U$_{3}$Cu$_{3}$Sn$_{4}$ (I-43d)
functional: r2SCAN
E$_{hull}$: 0.0 meV per atom
cohesive energy (E$_{coh}$): 4.36 eV per atom
density of states at the Fermi level: 0.67 per eV per atom
unrenormalized Sommerfeld coefficient γ$_{0}$: 15.8 mJ/(mol K²)
volumetric mass density: 10.31 g/cm^3
formation enthalpy with spin-orbit coupling: -0.253 eV per atom
measured: Sommerfeld coefficient 1140 mJ/(mol K²) (Y3Au3Sb4 type, polycrystal, C/T extrapolated to 0 K including low-temperature upturn, antiferromagnetic state)

CoCu$_{7}$ (Fm-3m)
functional: PBEsol+DMFT
remark: not the ground state
Sommerfeld coefficient γ: 36.776 mJ/(mol K²)

Ba$_{2}$Rh$_{2}$In (Immm)
functional: r2SCAN
E$_{hull}$: 32 meV per atom
cohesive energy (E$_{coh}$): 3.86 eV per atom
density of states at the Fermi level: 0.57 per eV per atom
unrenormalized Sommerfeld coefficient γ$_{0}$: 6.70 mJ/(mol K²)
volumetric mass density: 7.37 g/cm^3

Y2ScCu3Ga4 (P-4m2)
functional: r2SCAN
E$_{hull}$: 94 meV per atom
cohesive energy (E$_{coh}$): 4.02 eV per atom
density of states at the Fermi level: 0.49 per eV per atom
unrenormalized Sommerfeld coefficient γ$_{0}$: 11.5 mJ/(mol K²)
volumetric mass density: 6.33 g/cm^3

Hf$_{3}$TaSb (C2/m)
functional: r2SCAN
E$_{hull}$: 102 meV per atom
cohesive energy (E$_{coh}$): 6.17 eV per atom
density of states at the Fermi level: 0.76 per eV per atom
unrenormalized Sommerfeld coefficient γ$_{0}$: 9.00 mJ/(mol K²)
volumetric mass density: 13.3 g/cm^3
formation enthalpy with spin-orbit coupling: -0.253 eV per atom

SbTe$_{2}$ (P-3m1)
functional: r2SCAN+rVV10
E$_{hull}$: 64 meV per atom
cohesive energy (E$_{coh}$): 2.64 eV per atom
density of states at the Fermi level: 0.68 per eV per atom
unrenormalized Sommerfeld coefficient γ$_{0}$: 4.80 mJ/(mol K²)
volumetric mass density: 6.56 g/cm^3
formation enthalpy with spin-orbit coupling: -0.042 eV per atom

VPd12Sb3 (P4/mmm)
functional: r2SCAN
E$_{hull}$: 52 meV per atom
cohesive energy (E$_{coh}$): 4.18 eV per atom
density of states at the Fermi level: 0.34 per eV per atom
unrenormalized Sommerfeld coefficient γ$_{0}$: 12.8 mJ/(mol K²)
volumetric mass density: 11.06 g/cm^3
formation enthalpy with spin-orbit coupling: -0.332 eV per atom

HgGaSbTe (R3m), element: Hg
functional: r2SCAN, harmonic, at constant volume
r²SCAN-calculated harmonic lattice heat capacity C$_{v}$ at 298 K: 96.8 J/(mol K)

gadolinium nickel borocarbide (GdNi2B2C) (I4/mmm)
functional: r2SCAN
E$_{hull}$: 0.0 meV per atom
cohesive energy (E$_{coh}$): 6.08 eV per atom
density of states at the Fermi level: 0.41 per eV per atom
unrenormalized Sommerfeld coefficient γ$_{0}$: 5.82 mJ/(mol K²)
volumetric mass density: 7.84 g/cm^3

YPtZn (P-62m)
functional: r2SCAN
E$_{hull}$: 14 meV per atom
cohesive energy (E$_{coh}$): 4.78 eV per atom
density of states at the Fermi level: 0.77 per eV per atom
unrenormalized Sommerfeld coefficient γ$_{0}$: 5.46 mJ/(mol K²)
volumetric mass density: 9.92 g/cm^3
formation enthalpy with spin-orbit coupling: -1.007 eV per atom

NiAl$_{3}$ in which gallium replaces 7 of 24 aluminum atoms
functional: r2SCAN
volume change on formation from the elements: -5.53 %
formation enthalpy: -0.364 eV/atom
formation energy relative to competing phases: 0.042 eV/atom

ZrTiAu (I4mm)
functional: PBEsol+DMFT
Sommerfeld coefficient γ: 3.243 mJ/(mol K²)

SmCoGe (Pnma)
functional: PBEsol+DMFT
Sommerfeld coefficient γ: 4.176 mJ/(mol K²)

Mg$_{7}$Ga$_{2}$ (P-31m)
functional: r2SCAN
E$_{hull}$: 86 meV per atom
cohesive energy (E$_{coh}$): 1.99 eV per atom
density of states at the Fermi level: 0.32 per eV per atom
unrenormalized Sommerfeld coefficient γ$_{0}$: 6.84 mJ/(mol K²)
volumetric mass density: 2.73 g/cm^3

BaSrZrO4 (P-421m)
functional: PET-MAD, harmonic, on a structure that the potential relaxed and DFT didn't
first phononic band gap edge ratio from a machine-learned interatomic potential (upper/lower, 1 when there is no gap): 1.05
zero-point energy from a machine-learned potential: 48.9 meV per atom
vibrational entropy at 298 K from a machine-learning potential: 184.8 J/(mol K)

Y2Ga2Se (R-3m)
functional: r2SCAN
E$_{hull}$: 0.0 meV per atom
cohesive energy (E$_{coh}$): 4.63 eV per atom
density of states at the Fermi level: 0.20 per eV per atom
unrenormalized Sommerfeld coefficient γ$_{0}$: 2.35 mJ/(mol K²)
volumetric mass density: 5.89 g/cm^3

RhPd3 (I4/mmm)
functional: r2SCAN
E$_{hull}$: 58 meV per atom
cohesive energy (E$_{coh}$): 4.38 eV per atom
density of states at the Fermi level: 0.87 per eV per atom
unrenormalized Sommerfeld coefficient γ$_{0}$: 8.20 mJ/(mol K²)
volumetric mass density: 11.87 g/cm^3

BaSrCu$_{4}$O$_{4}$ (I-4m2)
functional: PBEsol
entropy at 298.15 K: 317.6 J/(mol K)
zero-frequency electronic refractive index (directional average): 2.484

TmAu$_{3}$ (Pmmn)
functional: r2SCAN
remark: 4f levels left out
E$_{hull}$: 0.0 meV per atom
density of states at the Fermi level: 0.32 per eV per atom
unrenormalized Sommerfeld coefficient γ$_{0}$: 3.00 mJ/(mol K²)
volumetric mass density: 16.47 g/cm^3
formation enthalpy with spin-orbit coupling: -0.788 eV per atom

In2Al3Sb5 (I-4m2)
functional: PBEsol
wavenumber of the lowest-lying optical phonon at the Brillouin zone centre (negative if imaginary): 39.16 cm^-1
orientation-averaged linear thermal expansion coefficient α$_{L}$(300 K): 3.487 10⁻⁶/K
thermodynamic Grüneisen parameter γ$_{th}$ at room temperature: 0.415
constant-pressure heat capacity at room temperature: 234.0 J/(mol K)
entropy at 298.15 K: 385.0 J/(mol K)

Zr$_{6}$TiRh$_{5}$ (Immm)
functional: r2SCAN
E$_{hull}$: 77 meV per atom
cohesive energy (E$_{coh}$): 6.18 eV per atom
density of states at the Fermi level: 0.81 per eV per atom
unrenormalized Sommerfeld coefficient γ$_{0}$: 22.8 mJ/(mol K²)
volumetric mass density: 8.54 g/cm^3

Nb$_{3}$Si$_{2}$ (P4/mbm)
functional: r2SCAN
constant-volume heat capacity (Cv, 50 K): 17.0 J/(mol K)
constant-volume heat capacity (Cv, 100 K): 54.5 J/(mol K)
constant-volume heat capacity (Cv, 200 K): 94.5 J/(mol K)
constant-volume heat capacity (Cv, 298 K): 109.0 J/(mol K)
constant-volume heat capacity (Cv, 600 K): 120.5 J/(mol K)
constant-volume heat capacity (Cv, 1000 K): 123.0 J/(mol K)

BaZn$_{2}$Sn$_{2}$ (P4/nmm)
functional: r2SCAN
V(300 K): 26.03 Å^3/atom
mass density at room temperature: 6.45 g/cm^3
bulk modulus without zero-point or thermal effects: 50 GPa
bulk modulus K at T = 0 K: 50 GPa
bulk modulus K at room temperature: 47 GPa
C$_{p}$(300 K): 126.5 J/(mol K)
measured: volume 24.92 Å³/atom (diffraction), density 6.63 g/cm³ (CaBe2Ge2 type, measured density)

NaLiS (P4/nmm)
functional: PET-OMAD-S (machine-learned potential)
wavenumber of the lowest-lying optical phonon at the Brillouin zone centre (negative if imaginary): 138.7 cm^-1
orientation-averaged linear thermal expansion coefficient α$_{L}$(300 K): 29.41 10⁻⁶/K
linear thermal expansion coefficient perpendicular to the c axis at room temperature: 23.04 10⁻⁶/K
linear thermal expansivity along c at room temperature: 42.15 10⁻⁶/K
thermodynamic Grüneisen parameter γ$_{th}$ at room temperature: 1.493
constant-pressure heat capacity at room temperature: 68.88 J/(mol K)

CdSn$_{2}$As$_{2}$ (R-3m)
functional: r2SCAN+rVV10
E$_{hull}$: 40 meV per atom
cohesive energy (E$_{coh}$): 2.98 eV per atom
density of states at the Fermi level: 0.26 per eV per atom
unrenormalized Sommerfeld coefficient γ$_{0}$: 3.05 mJ/(mol K²)
volumetric mass density: 6.85 g/cm^3
formation enthalpy with spin-orbit coupling: -0.100 eV per atom

Mn$_{2}$AlGe (I4mm)
functional: PBEsol+DMFT
Sommerfeld coefficient γ: 10.660 mJ/(mol K²)

Y3Ir2AuIn3 (P-62m)
functional: r2SCAN
E$_{hull}$: 23 meV per atom
cohesive energy (E$_{coh}$): 4.94 eV per atom
density of states at the Fermi level: 0.75 per eV per atom
unrenormalized Sommerfeld coefficient γ$_{0}$: 15.93 mJ/(mol K²)
volumetric mass density: 10.14 g/cm^3
formation enthalpy with spin-orbit coupling: -0.809 eV per atom

Ti$_{4}$CN (Imma)
functional: r2SCAN, harmonic
band-edge frequency ratio f$_{upper}$/f$_{lower}$ of the first phononic bandgap calculated with r2SCAN (1 if no gap exists): 1.03
r2SCAN zero-point vibrational energy: 67.5 meV per atom
entropy of lattice vibrations at 298 K at the r2SCAN level: 106.2 J/(mol K)

Cu2InAlSe4 (I-42m)
functional: r2SCAN
vibrational entropy at 50 K: 42.4 J/(mol K)
vibrational entropy at 100 K: 111.2 J/(mol K)
vibrational entropy at 200 K: 219.2 J/(mol K)
vibrational entropy at 298 K: 291.2 J/(mol K)
vibrational entropy at 600 K: 426.4 J/(mol K)
vibrational entropy at 1000 K: 527.2 J/(mol K)

CuAu$_{2}$Zn$_{4}$ (R-3m)
functional: r2SCAN
E$_{hull}$: 11 meV per atom
cohesive energy (E$_{coh}$): 2.55 eV per atom
density of states at the Fermi level: 0.27 per eV per atom
unrenormalized Sommerfeld coefficient γ$_{0}$: 4.48 mJ/(mol K²)
volumetric mass density: 10.82 g/cm^3
formation enthalpy with spin-orbit coupling: -0.191 eV per atom

La$_{3}$AgAl$_{3}$Si$_{2}$ (P-62m)
functional: r2SCAN
E$_{hull}$: 82 meV per atom
cohesive energy (E$_{coh}$): 4.42 eV per atom
density of states at the Fermi level: 0.47 per eV per atom
unrenormalized Sommerfeld coefficient γ$_{0}$: 9.90 mJ/(mol K²)
volumetric mass density: 5.34 g/cm^3

NaCaP (P-62m)
functional: PET-OMAD-S (machine-learned potential)
entropy at 298.15 K: 91.92 J/(mol K)